Calculated properties

Within revTPSS, hcp Hf is found to have an isotropic shear modulus of 59.3 GPa, an isotropic Young's modulus of 152 GPa, an isotropic Poisson's ratio of 0.281, an elastic constant C11 of 195 GPa, an elastic constant C12 of 75.6 GPa and an elastic constant C13 of 72.2 GPa. When Hf (P63/mmc) is measured, the shear modulus is 55.8 GPa (single crystal, Hill average of measured single-crystal constants), the Young's modulus is 137 GPa (polycrystal, 298 K), the Poisson's ratio is 0.26 (hcp), the C11 is 181.1 GPa (single crystal, 298 K), the C12 is 74.7 GPa (hcp, single crystal, 73 K, contains 4.1 mass% Zr) and the C13 is 66.1 GPa (α, hcp, single crystal, 298 K, adiabatic).
Within r2SCAN with HSE06 band edges, a native O interstitial (O_{i}) in m-ZrO2 is found to have a zero phonon line (hole capture at charge -1) of 2.66 eV and a relaxation energy (hole capture at charge -1) of 2.11 eV.
Free carriers (electrons) in Cu2MgSiTeSe3 (Cm, monoclinic) was studied in r2SCAN + spin-orbit coupling, where its Seebeck coefficient at 900 K (doping 1e+18 per cm³) equals -461 μV/K, its Seebeck coefficient at 900 K (doping 1e+19 per cm³) equals -277 μV/K and its Seebeck coefficient at 900 K (doping 1e+20 per cm³) equals -153 μV/K.
B1 PbSe (+1% biaxial strain in the (110) plane, other dimensions held) was studied in vdW-DF-cx, where its lowest optical phonon at the zone centre (negative if imaginary) equals 51.07 cm⁻¹.
Mn4Co3Pd (P4/mmm, tetragonal) was studied in DFT (LDA) (remark: doubtful: it relaxed to a cell whose proportions differ from the given one's by over 8%), where its density of states within about 0.2 eV of the Fermi level equals 1.136 states/eV per atom, its spin polarisation near the Fermi level equals 49.12 %, its shear modulus (Hill average) equals 88.27 GPa, its Young's modulus (Hill average) equals 229.0 GPa, its elastic constant C11 equals 263.2 GPa and its elastic constant C12 equals 97.42 GPa.
Within hybrid DFT (HSE06), Ta substituting for Ti (Ta_{Ti}) in BaTiO3 (C222_1, orthorhombic) (site 4a at 0.03 0 0) (remark: further charges may be stable) is found to have a transition level above valence band (+1/0) of 3.45 eV and a transition level below conduction band (+1/0) of 0.15 eV.
Within r2SCAN+rVV10, K2PaI8 (C2/m, monoclinic) is found to have a states at Fermi level with spin-orbit coupling of 0.25 per eV per atom.
a film of tetragonal CuAlS2 (101) on hexagonal MoTe2 (0001) was studied in r2SCAN+rVV10, where its work of separation equals 0.256 J/m², its shortest distance across equals 3.36 Å and its interface dipole equals 0.0911 eV.
Ba7Ca2 (P-31m, trigonal) was studied in DFT (r2SCAN) (remark: metallic, and in good metals electrons carry most of the heat), where its bulk over shear modulus equals 2.08, its longitudinal sound speed equals 2.23 km/s, its transverse sound speed equals 1.21 km/s, its mean sound speed equals 1.35 km/s, its Debye temperature equals 101 K and its minimum lattice thermal conductivity equals 0.16 W/(m K).
Within DFT (r2SCAN), LaFeZnAl2 (P4/mmm, tetragonal) is found to have a mean spins with what they induce (Fe) of 1.45 μB.
Within r2SCAN+rVV10, BaSr3Ir (Cmcm, orthorhombic) is found to have a unscreened plasma energy of free electrons of 2.42 eV, a least unscreened plasma energy over polarisations of 2.10 eV, a lowest plasmon of 5.23 eV, a plasmonic quality −ε1/ε2 at 633 nm of 0.21, a sunlight absorbed by an opaque piece of 49 % and a daylight through a 10 nm film of 44 %.
Within DFT (r2SCAN), Mg2TiSiN4 (Pmn2_1, orthorhombic) is found to have a rms displacement at 298 K (Si, a) of 0.057 Å, a rms displacement at 298 K (Si, b) of 0.057 Å, a rms displacement at 298 K (Si, c) of 0.061 Å, a rms displacement at 298 K (N, a) of 0.067 Å, a rms displacement at 298 K (N, b) of 0.066 Å and a rms displacement at 298 K (N, c) of 0.072 Å.
Within r2SCAN+rVV10, P-3m1 HfTe2(0001) on P-62m CaAgAs(0001) is found to have a shortest distance across of 3.16 Å and an interface dipole of 2.32 eV.
Within DFT (r2SCAN), Mn2BiSb (Pmmn) is found to have a shear modulus of 29 GPa and a Young's modulus of 74 GPa.
Interstitial O in NaSn2(PO4)3 (R-3c) was studied in r2SCAN with HSE06 band edges (remark: further charges may be stable), where its unpaired electrons (charge +1) equals 1, its unpaired electrons (charge 0) equals 0.00 and its unpaired electrons (charge -2) equals 0.00.
A (1 0 0) slab of Cr5NiS8 (P-1, triclinic) (10.1 Å film) was studied in hybrid DFT (HSE06) (remark: not the ground state), where its magnetic moment equals 0.86 μB/atom.
Within r2SCAN+rVV10, NaIrH2Cl8 (C2/m, monoclinic) is found to have a magnetic moment of 0.00 μB/atom.
TiCu2Zn (P4/mmm, tetragonal) was studied in DFT (r2SCAN), where its unscreened plasma energy of free electrons equals 6.40 eV, its least unscreened plasma energy over polarisations equals 5.62 eV, its lowest plasmon equals 13.90 eV, its plasmonic quality −ε1/ε2 at 633 nm equals 0.29, its sunlight absorbed by an opaque piece equals 36 % and its daylight through a 10 nm film equals 37 %.
Within r2SCAN + spin-orbit coupling, trigonal TbH3 (remark: The undoped crystal's own electrons and holes change the coefficient by 10 μV/K or more up to 10¹⁹ per cm³ at 300 K, up to 10¹⁹ at 600 K and up to 10²⁰ at 900 K, and the second set's often at heavier doping and lower temperature too. Those values hang on the gap, and on giving electrons and holes the same relaxation time. r2SCAN can close a real gap. In the DFT code and without spin-orbit coupling, HSE06 gives these bands a gap of 0.27 eV) is found to have a undoped Seebeck coefficient (a, 300 K) of 4 μV/K, a undoped Seebeck coefficient (a, 600 K) of 5 μV/K, a undoped Seebeck coefficient (a, 900 K) of 5 μV/K, a undoped Seebeck coefficient (c, 300 K) of 37 μV/K, a undoped Seebeck coefficient (c, 600 K) of 37 μV/K and a undoped Seebeck coefficient (c, 900 K) of 35 μV/K.
UZr2TaC4 (R3m, rhombohedral) was studied in DFT (r2SCAN), where its formation energy equals -0.77 eV/atom.
CsLiTe (P-6m2, hexagonal) was studied in hybrid DFT (HSE06), where its computed smallest direct gap equals 2.904 eV.
YZn2Ge (P4/mmm, tetragonal) (+1.6% biaxial strain in the (001) plane) was studied in hybrid DFT (HSE06), where its lowest optical phonon at the zone centre (negative if imaginary) equals 55.26 cm⁻¹.
CaMgGa (P-62m) was studied in DFT (r2SCAN), where its resistivity at 300 K equals 27.0 μΩ cm.
An electron trapped by its own lattice distortion in rhombohedral double perovskite Ba2BiSbO6 was studied in DFT (r2SCAN) (remark: no self-trapped carrier was found), where its trapping energy equals 0.00 eV.